Calculated properties

Sc2CH2 (space group P-3m1, #164), under biaxial strain of +0.5% in the (0001) plane
functional: rMS-RPBEl
volume: 11.1 Å³/atom

stannite copper zinc silicon sulfide, under biaxial strain of +0.8% in the (110) plane
functional: hybrid DFT (HSE06)
volume: 18.4 Å³/atom
lab value: unstrained Cu2ZnSiS4 (Pmn21): volume = 18.26 Å³/atom (296 K, diffraction)

NbO(PO4) (niobium oxyphosphate) (space group Pna2_1, #33)
functional: DFT (r2SCAN)
volume: 16.2 Å³/atom
lab value: NbO(PO4) (P4/n): volume = 11.97 Å³/atom (diffraction)

K6Si2O7 (space group P2_1/c, #14)
functional: DFT (r2SCAN)
volume: 16.9 Å³/atom
lab value: volume = 17.05 Å³/atom (diffraction)